Calculated properties

When Ti6WFe5 (Immm) is calculated with r²SCAN, the size of the spin moment per titanium atom with spin-orbit interaction included is 0.72 Bohr magnetons, the size of the spin moment per tungsten atom with spin-orbit interaction included is 0.41 Bohr magnetons and the net μ_spin (SOC) is 3.35 μB per formula unit.
When Ru3Co (Imm2) is calculated with DFT-LDA, the electronic DOS in a window of about ±0.2 eV centered on the Fermi energy is 1.155 states/eV per atom, the average Fermi velocity is 3.619 10⁵ m/s, the spin polarisation near the Fermi level is 4.42 % and the largest single-site spin moment (m_max) is 0.260 Bohr magnetons.
We ran r2SCAN+rVV10 on the YZrMn2C2(1 1 3) surface (P-4m2) and found that its specific surface energy is 1.95 J m⁻².
We ran r2SCAN+rVV10 on Al2O3-doped SiO2 glass (8.7 mol% Al2O3) (remark: a learned potential made the glass) and found that its optical relative permittivity ε_opt is 2.22 and its static relative permittivity is 4.37.
When FrGdPo2 (R-3m) is calculated with r2SCAN+rVV10, the calculated lowest direct bandgap is 1.47 eV and the calculated E_g (with SOC) is 0.68 eV.
We ran r2SCAN+rVV10 on MgCd2Se2S (Cmc2_1) and found that its elastic tensor component C44 is 13.6 GPa, its elastic tensor component C55 is 13.6 GPa and its elastic tensor component C66 is 15.2 GPa.
We ran PET-OMat-S (machine-learned potential) on AgCuAl2 (I-4m2) and found that its isotropic shear modulus μ (Hill approximation) is 14.01 GPa, its Hill-averaged Young's modulus is 39.93 GPa, its polycrystalline Poisson's ratio ν (Hill average) is 0.425, its v_L (polycrystal) is 4.169 km/s, its transverse wave speed c_T in a polycrystalline solid is 1.509 km/s and its Debye temperature from elastic wave velocities is 206.0 K.
We ran r2SCAN + spin-orbit coupling on Hf3FeCo8 (R3m) and found that its magnetocrystalline anisotropy K is 0.75 MJ/m³, its MCA energy is 0.082 meV per magnetic atom, its anisotropy field B_a is 2.0 T, its magnetic hardness parameter √(K/(μ₀M_s²)) is 1.01, its theoretical limit of the magnetic energy product (BH)_max is 183 kJ/m³ and its μ₀M_spin is 0.96 T.
When Ag3TaBr2Cl6 (C2/m) is calculated with r2SCAN+rVV10 shifted to the HSE06 gap, the refractive index n_c at 589 nm is 2.30, the refractive index n_b at 589 nm is 2.60 and the refractive index at 589 nm normal to the bc plane is 2.92.
We ran r2SCAN+rVV10 on Cd3PCl3 (Pnma) and found that its formation energy relative to the convex hull is 6 meV per atom, its cohesion energy is 2.61 eV per atom and its calculated density is 4.38 g/cm^3. When Cd3PCl3 (trigonal, P-3) is measured, the density is 4.4 g/cm³ (powder, measured density).
We ran r2SCAN+rVV10 with HSE06 band edges on a hexagonal SrIn2P2(0001)/trigonal Ge2Sb2Te5(0001) stack and found that its valence band offset of SrIn2P2 with respect to Ge2Sb2Te5 is -0.00235 eV and its conduction band offset of SrIn2P2 with respect to Ge2Sb2Te5 is 0.667 eV.
When GaGeS3 (C2/m) is calculated with r2SCAN+rVV10 shifted to the HSE06 gap, the long-wavelength limit of the optical refractive index n_∞ is 2.54, the ε_∞ is 6.47, the index of refraction at 589 nm is 2.71, the static electronic birefringence is 0.131, the 589 nm birefringence is 0.127 and the direct optical absorption onset E_onset at 1 μm⁻¹ is 2.61 eV.
When Ti4Ni2C (Fd-3m) is calculated with r²SCAN (remark: metallic, and in good metals electrons carry most of the heat), the K/G is 2.03, the longitudinal sound velocity v_L is 7.23 km/s, the shear-wave speed c_s is 3.94 km/s, the average elastic wave velocity v_m is 4.39 km/s, the Debye characteristic temperature is 555 K and the minimum lattice thermal conductivity is 1.5 W m⁻¹ K⁻¹.
We ran r²SCAN on the NiRh3Zn4(1 1 0) surface (P4/mmm) (spin polarization neglected) and found that its specific surface energy is 1.86 J m⁻².
We ran r²SCAN on YSc2 (R-3m) and found that its electronic DOS at the Fermi energy is 0.81 per eV per atom.
When Pt8SbP2 (C2/m) is calculated with GGA-PBEsol (remark: without LO-TO splitting), the ω_max(Γ) is 385 1/cm.
When BeO (P4_2/mnm) (ε_biax = +2% in the (100) plane) is calculated with r²SCAN, the optical absorption threshold at 10 per micron is 8.534 eV, the power reflection coefficient at 589 nm is 6.353 %, the index of refraction at 589 nm is 1.674, the extinction coefficient k at 589 nm is 0.000, the index of refraction at 193 nm is 1.810 and the extinction coefficient k at 193 nm is 0.000. When unstrained BeO (hexagonal, P63mc) is measured, the refractive index is 1.719 (293 K).
We ran r2SCAN + spin-orbit coupling on HfCo2Pd (P4/mmm) and found that its orbital magnetic moment of hafnium with spins along c is -0.015 Bohr magnetons, its orbital magnetic moment of cobalt with spins along c is 0.063 Bohr magnetons, its orbital magnetic moment of palladium with spins along c is 0.007 Bohr magnetons, its orbital magnetic moment of cobalt with spins along the a axis is 0.062 Bohr magnetons and its orbital magnetic moment of palladium with spins along the a axis is 0.005 Bohr magnetons.
When Ti2TaC3 (Immm) is calculated with r²SCAN, the mean linear thermal expansion coefficient at 300 K within the full quasi-harmonic approximation (r2SCAN) is 5.9 ppm/°C and the percentage of the positive CTE contribution offset by negative-Grüneisen modes at 300 K (r2SCAN) is 0.00 %.
We ran r²SCAN on Ba2Pt3AuGa4 (P-4m2) and found that its V/N is 21.5 A^3/atom.
We ran r²SCAN on SrIn2O4 (Fd-3m) and found that its V/N is 15.2 A^3/atom. Experiment gives SrIn2O4 (Pnma) a volume of 13.10 Å³/atom (diffraction).
When CaBi4O9 (P2/c) is calculated with r2SCAN shifted to the HSE06 gap, the long-wavelength limit of the optical refractive index n_∞ is 2.35, the ε_∞ is 5.50, the index of refraction at 589 nm is 2.58, the static electronic birefringence is 0.102, the 589 nm birefringence is 0.129 and the direct optical absorption onset E_onset at 1 μm⁻¹ is 2.46 eV.
We ran r²SCAN on La8AuGa2 (C2/m) and found that its imaginary part of the dielectric constant due to interband transitions at 0.5 eV is 97, its imaginary part of the dielectric constant due to interband transitions at 0.75 eV is 64, its imaginary part of the dielectric constant due to interband transitions at 1 eV is 47, its imaginary part of the dielectric constant due to interband transitions at 1.25 eV is 39, its imaginary part of the dielectric constant due to interband transitions at 1.5 eV is 35 and its imaginary part of the dielectric constant due to interband transitions at 2 eV is 24.
We ran r2SCAN+DMFT at 600 K with a fixed double counting, paramagnetic on Zr4CoPd4Sn4 (P-43m) (double counting: fixed, bands: r2scan, kelvin: 600) and found that its DMFT-calculated electronic gap of the paramagnet is 0.0 eV, its largest screened local moment along one axis from paramagnetic DMFT is 1.44 Bohr magnetons and its highest DMFT-calculated instantaneous local moment along the quantization axis is 1.73 Bohr magnetons.